Formula & Symmetry & Case & experimental value & Method & Volume per atom [A^3/atom] \\
\hline
SrLa3Si4 & Amm2 & - & - & DFT (r2SCAN) & 26.4 \\
Nb1 Ni2 Sc1 Sn2 & #160 & - & - & DFT (r2SCAN) & 18.3 \\
V2MoO8 & P1 & - & V2MoO8 (Cmm2): volume = 13.18 Å³/atom (diffraction) & r²SCAN+rVV10 & 12.9 \\
B1 Ga1 S3 & #9 & - & - & DFT (r2SCAN) & 17.6 \\
Ga2GeSiO7 & Cm & - & - & r²SCAN+D3(BJ) & 10.9 \\
alpha-germanium(II) telluride & #160 & - & GeTe (Fm-3m): volume = 27.16 Å³/atom (diffraction) & SCAN & 26.4 \\
Fe1 Ge1 Sc1 & #189 & - & - & DFT (r2SCAN) & 16.4 \\
CdO (cadmium monoxide) & #225 & ε_[111] = +1.6%, uniaxial & unstrained CdO (Fm-3m): volume = 12.94 Å³/atom (diffraction) & PET-MAD-S 1.6 (machine-learned potential) & 13.1 \\